DFT results

crystal & space group & case & experimental value & theory & volume [Å^3/atom] \\
\hline
CoPdRhS4 & Imma & - & - & r²SCAN & 16 \\
YGaN$_2$ & P$\bar{4}$m2, no. 115 & +1% axial strain in the [100] direction & - & LDA & 14 \\
La2NiCuGe2 & P-6m2 & +2% biaxial strain in the (0001) plane & - & GGA-PBEsol & 21 \\
CrZn$_3$ & I4/mmm, no. 139 & - & - & r²SCAN & 14 \\
Pt$_4$AlGe$_3$ & Pm, no. 6 & - & - & HSE & 16 \\
LiHgN & R3m, no. 160 & - & - & PET-OMat-S (machine-learned potential) & 16 \\
Cs$_2$SrZn$_2$Se$_3$S & Cm, no. 8 & - & - & HSE & 31 \\
SrZn$_2$Sb$_2$ & P$\bar{3}$m1, no. 164 & -1.2% axial strain in the [1$\bar{1}$00] direction & unstrained SrZn2Sb2 (P-3m1): volume 27.06 Å³/atom (diffraction) & r²SCAN & 27 \\
cobalt digermanide & Fm$\bar{3}$m, no. 225 & - & - & HSE & 14 \\
Ir$_3$Ni$_2$ & C2/m, no. 12 & - & - & HISS & 12 \\
Mg$_7$Sn & Fm$\bar{3}$m, no. 225 & (001)-plane biaxial strain: +1% & - & r²SCAN & 23 \\
CaN$_6$ & P2$_1$/m, no. 11 & - & - & r²SCAN & 13 \\
C$_6$H$_3$Cl$_2$NO$_2$ & P2$_1$/m, no. 11 & pressurized to 2 GPa & C6H3Cl2NO2 (P21/m) at ambient pressure: volume 13.26 Å³/atom (293 K, diffraction) & rVV10 & 11 \\
Ca2ZnGa & Fm-3m & - & - & SCAN & 24 \\
InGaN$_2$ & P2/m, no. 10 & - & - & GGA-PBEsol & 11 \\
YPaC$_2$ & R$\bar{3}$m, no. 166 & - & - & HSE & 16 \\
Ti$_5$Mn$_4$Co & P4/mmm, no. 123 & - & - & GGA-PBEsol & 13 \\
Mg$_3$HgS$_2$SeTe & Cm, no. 8 & - & - & GGA-PBEsol & 27 \\
BaAu$_2$In$_2$ & I4/mmm, no. 139 & - & BaAu2In2 (Pnma): volume 25.51 Å³/atom (293 K, diffraction) & SOGGA & 25 \\
Cd$_6$HgS$_7$ & R3m, no. 160 & - & - & Stillinger-Weber (force field) & 25 \\
BaGa$_4$Al$_3$ & P4/mmm, no. 123 & - & - & GGA-PBEsol & 21 \\
TaNbIr$_4$ & P1, no. 1 & - & - & GGA-PBEsol & 15 \\
LiCrH$_4$ & I4$_1$/amd, no. 141 & - & - & r²SCAN & 7 \\
Mg$_2$AlNbO$_6$ & R3, no. 146 & - & - & LDA & 10 \\